Pb6B10O21 (P-1), Bi on Pb's site, site 2i at 0.24 0.26 0.06 by r²SCAN with HSE06 band edges (remark: further charges may be stable) → N_unpaired (q = +1) 0.00, N_unpaired (q = 0) 1, N_unpaired (q = -1) 0.00
La6Ge2BiSe3 (C2/m, no. 12) by r²SCAN+rVV10 → magnitude of e²qQ/h at the Bi site 53.3 MHz, highest zero-field quadrupole resonance frequency of the Bi nuclei 8.36 MHz
barium pentatitanate (P2_1/c, no. 14), N(O), 4e (0.48, 0.24, 0.24) by r²SCAN with HSE06 band edges (remark: further charges may be stable) → photoluminescence linewidth at 300 K for recombination of a conduction-band electron with the defect in charge state 0 0.70 eV
Co2P3O10 (P2_1/m, no. 11) by r²SCAN+U shifted to the HSE06 gap → calculated absorption onset energy minus bandgap 0.00 eV, threshold energy for direct absorption of 10 per micrometer 0.80 eV, direct-transition absorption coefficient α(589 nm) 4.9 per μm, ideal solar cell efficiency η (thickness L = 0.5 μm, direct absorption) 25.7 %
indium monosulfide (Pnnm, no. 58), free holes by HSE06+SOC → highest power factor normalised by the relaxation time at 300 K 6.9 ×10¹⁰ W/(m K² s), highest power factor normalised by the relaxation time at 600 K 18 ×10¹⁰ W/(m K² s), highest power factor normalised by the relaxation time at 900 K 33 ×10¹⁰ W/(m K² s)
Sr8As2P3 (Cmmm, no. 65) by r²SCAN+rVV10 → zz component of the As electric-field-gradient tensor in its principal axis system -3.93 ×10²¹ V/m², electric field gradient asymmetry η at the arsenic nucleus 0.57, magnitude of e²qQ/h at the As site 29.6 MHz, highest zero-field quadrupole resonance frequency of the As nuclei 15.6 MHz
C7H3ClN4 (P2_1/c, no. 14) by r²SCAN+rVV10 → 3p orbital population per Cl atom (occupied states) 5.0, mean energy of the filled chlorine 3p states measured from the valence band edge -3.79 eV
Sc11Os4 (Fm-3m, no. 225) by r2SCAN → average volume per atom 19.8 A^3/atom [experimental value: volume 19.80 Å³/atom (diffraction)]
AuSbO4 (C2/c, no. 15) by rVV10 → lowest zone-center optical phonon frequency (negative if imaginary) 85.07 1/cm
Zn3AsI2Cl (Pm, no. 6) by r²SCAN+rVV10 → effective mass of holes in the b direction 0.15 m_e, hole effective mass along the c axis 1.6 m_e, mh* (∥ a) 5.9 m_e
Cu2InRuO6 (P-1, no. 2) by r2SCAN → hole mass along an axis tilted 17° from [101] 2.4 m_e, mh at 28° to the (100) plane normal 4.0 m_e, effective mass of holes at 27° to the ac-plane normal 12 m_e
Sr2Au6Si (Fm-3m, no. 225) by r2SCAN → theoretical density 11.8 g/cm3
Zn3SSeTe (Cm, no. 8) by PBEsol → average volume per atom 22.9 A^3/atom
Bi3In5S12 (C2/m, no. 12), free carriers (electrons) by r²SCAN+SOC → Seebeck coefficient at 900 K and a carrier concentration of 1e+18 cm⁻³ -682 μV K⁻¹, Seebeck coefficient at 900 K and a carrier concentration of 1e+19 cm⁻³ -484 μV K⁻¹, Seebeck coefficient at 900 K and a carrier concentration of 1e+20 cm⁻³ -288 μV K⁻¹, Seebeck coefficient at 900 K and a carrier concentration of 1e+21 cm⁻³ -110 μV K⁻¹
Cu3Au2Ga (Cmmm, no. 65) by r2SCAN → average QTAIM atomic volume of Cu 11.5 Å3, average QTAIM atomic volume of Au 18.4 Å3, average QTAIM atomic volume of Ga 13.3 Å3
RhAt3 (C2/m, no. 12) by HSE06 → calculated electronic band gap 1.25 eV